First-principles data

We ran r2SCAN on Ti₂CN (P4/mmm) (ISPIN = 1) and found that its average volume per atom is 10 A^3/atom.

When Mg3FeO4 (R-3m) is calculated with r²SCAN+U (remark: the magnetic order is undecided), the magnetization M is 0.5 Bohr magnetons per atom.

When K₂MnIO₆ (I4/mmm) is calculated with r2SCAN, the ρ_calc is 4.80 g/cm^3 and the cohesion energy is 3.60 eV atom⁻¹.

When Ge₂Sb₂Se₅ (P-3m1) is calculated with optB86b-vdW, the formation energy is -0.2 eV atom⁻¹.

When Na₂PdH₃ (Immm) is calculated with r2SCAN, the ρ_calc is 3.50 g/cm^3, the energy relative to competing phases is 7 meV per atom, the cohesion energy is 2.52 eV atom⁻¹ and the DOS at the Fermi level is 0.11 per eV per atom.

We ran r2SCAN on CaVSiO₅ (Cc) and found that its average volume per atom is 11 A^3/atom.

We ran r²SCAN+D3(BJ) on In₂GaPAs₂ (I-4m2) and found that its directional harmonic mean hole mass ⟨1/m_h*⟩⁻¹ is 0.103 m₀.

When Ca2Pt2Zn (Cmmm) is calculated with r2SCAN, the ρ_calc is 7.94 g/cm^3, the energy relative to competing phases is 143 meV per atom, the cohesion energy is 4.21 eV atom⁻¹ and the DOS at the Fermi level is 0.37 per eV per atom.

We ran r2SCAN on Cs2TeI6 (Fm-3m) (at 1.5 GPa) and found that its average volume per atom is 42 A^3/atom.

When the (0 1 0) surface of YTaO₄ (P2/c) (film 16.1 angstroms in thickness) is calculated with PBE0@PBE, the computed band gap E_g is 6.9 eV. Experimentally, bulk YTaO4 (P2/c) has a band gap of 5.1 eV (powder, absorption edge and luminescence excitation).

When B20 PtGa is calculated with PBEsol, the ρ_calc is 14.92 g/cm^3, the mean nearest-neighbor separation is 2.591 Å, the unit-cell edge length a is 4.904 Å and the avg. NN distance at the Ga site (7 neighbors) is 2.626 Å. Measurements on it find a = 4.9 Å (FeSi type (B20)).

We ran MACE-MPA-0+D3(BJ) (machine-learned potential) on a 2D form of SnSSe (P3m1) (4 monolayers) and found that its cleavage energy is 0.4 J m⁻².

When Na₂CoScO₄ (P2/m) is calculated with HSE06, the computed band gap E_g is 3.8 eV.

When CrCu₂ (Fd-3m) is calculated with PBE, the ρ_calc is 7.47 g/cm^3, the energy relative to competing phases is 242 meV per atom, the cohesion energy is 3.48 eV atom⁻¹ and the DOS at the Fermi level is 0.66 per eV per atom.

We ran r2SCAN on LuAgF4 (I4/mcm) and found that its ρ_calc is 7.14 g/cm^3 and its cohesion energy is 5.08 eV atom⁻¹.

We ran PBEsol, Reuss's bound at 300 K on La₂ThBe₃Si₃ (P6₃/mcm) and found that its PBEsol Reuss bulk modulus K_R at 300 K is 91.3 GPa.